First-principles data

DFT (PBEsol) predicts that AuSbAs in P2_13, cubic has an average volume per atom of 22.2 Å³ per atom.
MACE-MPA-0 (machine-learned potential) gives Ag2HgSnSe4 in Pmn2_1, orthorhombic (uniaxially strained by +2% along [001]) an average volume per atom of 29.5 Å³ per atom. Experimentally, unstrained Ag2HgSnSe4 (Pmn21) has a volume of 27.13 Å³/atom (diffraction).
hybrid DFT (HSE06) predicts that Ga2AlInPAs3 in Pm, monoclinic (superlattice with a 3 + 3 repeat) has an average volume per atom of 23.6 Å³ per atom.
DFT (r2SCAN) predicts that ZrFeZn4 in F-43m, cubic has an average volume per atom of 14.7 Å³ per atom.
DFT (r2SCAN) predicts that La2CoGa8 in P4/mmm has an average volume per atom of 19.7 Å³ per atom.
r2SCAN+rVV10 gives Y2PBrCl in P3m1 an average volume per atom of 25.9 Å³ per atom.
MACE-MPA-0 (machine-learned potential) gives Pb2Zn2SSe3 in Cm, monoclinic an average volume per atom of 24.5 Å³ per atom.
DFT (r2SCAN) gives RbAuS2O8 in P-1, triclinic an average volume per atom of 14.8 Å³ per atom. As measured, it has a volume of 14.54 Å³/atom (diffraction).